With hybrid DFT (HSE06), we obtain for LaFe2PaO8 in I-4m2 a calculated band gap of 1.78 eV.
Calculations on VTa4MoC6 (vanadium tantalum molybdenum carbide) in P-3m1 with MS-PBEl yield a calculated band gap of 0.00 eV.
With vdW-DF, we obtain for parkerite-type Pd3Bi2Se2 (under uniaxial strain of -0.75% in the [001] direction) a calculated band gap of 0.00 eV. Experiment gives unstrained Pd3Bi2Se2 (C2/m) a band gap of 0 eV (a metal, no gap).
With DFT (r2SCAN), we obtain for Nb6PbSi (niobium lead silicide) in F4132 a calculated band gap of 0.00 eV.